Calculated properties

When positive charge carriers (holes) in ordered GeSe<sub>0.8</sub>S<sub>0.2</sub> in C2/m, monoclinic is calculated with HSE06 with spin–orbit coupling, the peak τ-scaled power factor σS²/τ at 300 K under the constraint abs(S) ≥ 100 μV K⁻¹ is 3.5 ×10¹⁰ W/(m K² s) and the peak τ-scaled power factor σS²/τ at 600 K under the constraint abs(S) ≥ 100 μV K⁻¹ is 13 ×10¹⁰ W/(m K² s).
When Rb<sub>2</sub>H<sub>7</sub>P<sub>3</sub>O<sub>9</sub> in P-1, triclinic is calculated with DFT (r2SCAN), the E<sub>hull</sub> is 19 meV per atom, the cohesive energy E<sub>c</sub> is 4.19 eV per atom and the mass density is 2.40 g/cm3.
When NbRe in Pm-3m, cubic is calculated with DFT (r2SCAN), the Bader volume averaged over Nb sites is 12.7 Å³ and the Bader volume averaged over Re sites is 19.8 Å³.
When manganese(II) telluride in P6<sub>3</sub>/mmc, hexagonal is calculated with DFT (PBEsol), the average volume per atom is 21 A^3/atom. When it is measured, the volume is 24.89 Å³/atom (diffraction).
When Ba<sub>4</sub>PdBi in C2/c, monoclinic is calculated with DFT (r2SCAN), the net magnetization is 0.1 μB per atom.
When Tl<sub>2</sub>MnSb<sub>2</sub>Se<sub>6</sub> in C2/m, monoclinic is calculated with r2SCAN+rVV10, the density of states at the Fermi level is 0.44 per eV per atom.
When Mg<sub>2</sub>AgAlSe<sub>4</sub> in I-42m, tetragonal is calculated with HISS, the c<sub>13</sub> is 47.02 GPa, the c<sub>33</sub> is 66.08 GPa, the c<sub>44</sub> is 26.62 GPa, the Poisson's ratio ν<sub>H</sub> in the Hill approximation is 0.344, the polycrystalline longitudinal sound velocity is 4.420 km s⁻¹ and the polycrystalline transverse sound velocity is 2.155 km s⁻¹.
We ran r2SCAN+rVV10 on CuZn (110) on top of YB<sub>6</sub> (111) and found that its ideal work of separation is 1.66 J m⁻², its work of adhesion (lesser of the work of separation and twice the metal surface energy) is 1.66 J m⁻², its equilibrium contact angle is 88 ° and its interface distance d<sub>int</sub> is 1.72 Å.